Simulation summary

Task: estimate the DD-RSH-CAM result for interstitial Nb in Sc11Nb3O24 (P1) (remark: further charges may be stable).
Answer: trap level Et − Ev (5+/4+) 3.47 eV, trap depth Ec − Et (5+/4+) 2.34 eV, trap level Et − Ev (4+/3+) 3.83 eV, trap depth Ec − Et (4+/3+) 1.98 eV, trap level Et − Ev (3+/2+) 4.30 eV and trap depth Ec − Et (3+/2+) 1.52 eV

Q: What does phonons at Γ and the response to a field (r²SCAN+rVV10) give for monoclinic Ca₃Ga₂P₄ (C2/c)?
A: The ε_static as supplied to AMSET is 17.8 and the effective polar phonon energy is 34 meV.

Q: What does DD-RSH-CAM give for hexagonal CdTe?
A: The theoretical Eg (direct) is 1.777 eV.
In experiments on CdTe (P63mc), the band gap is 1.47 eV (film, UV-Vis absorption).

Task: estimate the SevenNet-0 (machine-learned potential) result for δ-Ni₅Ga₃.
Answer: volume 11.9 Å^3/atom
In experiments on it, the volume is 11.92 Å³/atom (diffraction).

Task: estimate the QSGW result for YAlN2 (P3m1) (+1.5% uniaxial strain along [1-100]).
Answer: theoretical Eg 3.43 eV

Task: estimate the r²SCAN result for Cu2ZnAl (Pmm2).
Answer: Al quadrupolar coupling constant CQ (absolute value) 0.751 MHz and Al NQR frequency ν_NQR (highest line) 0.214 MHz

Task: estimate the HSE06 result for cubic K₃Ca₄F₁₂ (Im3̄).
Answer: theoretical Eg 0.00 eV

Q: What does r²SCAN with dielectric-dependent hybrid r²SCAN band edges give for hafnium oxide/4H-SiC (0001) (remark: a learned potential made the glass; this method failed its lab check)?
A: The hole barrier height is 2.28 eV and the internal photoemission barrier is 4.01 eV.
Experimentally, the interface of SiC with HfO2 (amorphous) has a valence band offset of 1.74 eV (in size, film, approximate).

Q: What does r²SCAN give for hexagonal Ba₂CaZn₆ (P6/mmm)?
A: The Drude plasma energy ħΩ_p is 4.51 eV, the Fermi-surface rms average of vF is 5.56 ×10⁵ m/s, the product of electrical resistivity ρ and carrier mean free path λ is 15.1 ×10⁻¹⁶ Ω m², the plasma frequency along the direction where it is lowest is 4.38 eV, the maximum Drude plasma frequency is 4.74 eV and the ρ0λ along the best axis is 11.6 ×10⁻¹⁶ Ω m².

Task: estimate the r²SCAN+rVV10 result for Sr2Al2Br (R-3m).
Answer: wavelength of the dip in reflectivity 470 nm and R_min at the reflectivity dip 36 %

Task: estimate the r²SCAN+rVV10 with HSE06 band edges result for substitutional Se on the Cl site in orthorhombic ScOCl (Pmmn) (in the growth environment that most promotes this defect) (remark: further charges may be stable).
Answer: formation energy in the +1 charge state with the Fermi level at the valence band maximum -0.48 eV, formation energy in the 0 charge state with the Fermi level at the valence band maximum 1.38 eV and formation energy in the -1 charge state with the Fermi level at the valence band maximum 4.38 eV

Task: estimate the r²SCAN result for hexagonal MgNi₆Sn₆ (P6/mmm).
Answer: reflectivity for light of wavelength 450 nm 48 %, reflectivity for light of wavelength 550 nm 50 %, reflectivity for light of wavelength 633 nm 53 % and reflectivity for light of wavelength 650 nm 53 %

Task: estimate the PBEsol result for a (0001) film of Li₂NiO₂ (with a thickness of about 10 Å).
Answer: maximum spin magnetic moment on a single atom 1.492 Bohr magnetons

Q: What does rev-vdW-DF2 give for Tl2SnS3 (C2/m)?
A: The volume is 27.6 Å^3/atom.
In the lab, it shows a volume of 27.15 Å³/atom (diffraction).

Task: estimate the r²SCAN result for monoclinic Ba₂In₃Sn₂ (C2/m).
Answer: unscreened free-carrier plasma energy ħω_p 3.24 eV, minimum principal-axis bare plasma energy ħω_p,min 1.85 eV, ħω of the lowest plasmon 10.55 eV, total solar absorptance of an opaque surface 41 %, fraction of daylight transmitted by a 10-nm-thick film 21 % and hyperbolic window width 0.00 eV

Task: estimate the HSE06 result for trigonal Ca₅Tm₁₀H₄O₁₀F₁₆ (P3̄m1) (remark: 4f levels left out).
Answer: theoretical direct band gap 5.75 eV and theoretical band gap including spin-orbit coupling 4.99 eV